Crystal	Space group	Case	Method	Volume [Å³/atom]	observed
Y₂TiAl₃	R3̄m, #166	-	r2SCAN	21.0	-
Cs₂RbHgCl₅	Cmc2₁, #36	-	r2SCAN+rVV10	33.5	-
HfIr6Ga5	Immm	-	r2SCAN	14.4	-
Fe₆Cu₃PdNi₂	P4/mmm, #123	-0.75% biaxial strain in the (001) plane	PET-OMat-S (machine-learned potential)	11.9	-
V₃W₃Mo	P1̄, #2	-	r2SCAN	14.7	-
Zr4NbCN4	R3m	-	PBEsol	11.7	-
Y8PtIn2	C2/m	-	r2SCAN	28.8	-
GeSi₅C₂	Pmm2, #25	+3.6% uniaxial strain along [100]	HSE06	15.1	-
Cd3SnS4	I-42m	-	r2SCAN+SOC	27.3	-
Sn₄TiS₄Se₆	P3m1, #156	at 4 GPa	HSE06+D3(BJ)	21.0	-
aluminum	P6/mmm, #191	-	r2SCAN+rVV10	16.4	Al (Fm-3m): volume 16.41 Å³/atom (diffraction)
Cu₂Ga₂Te₃S	C2, #5	-	r2SCAN+rVV10	24.5	-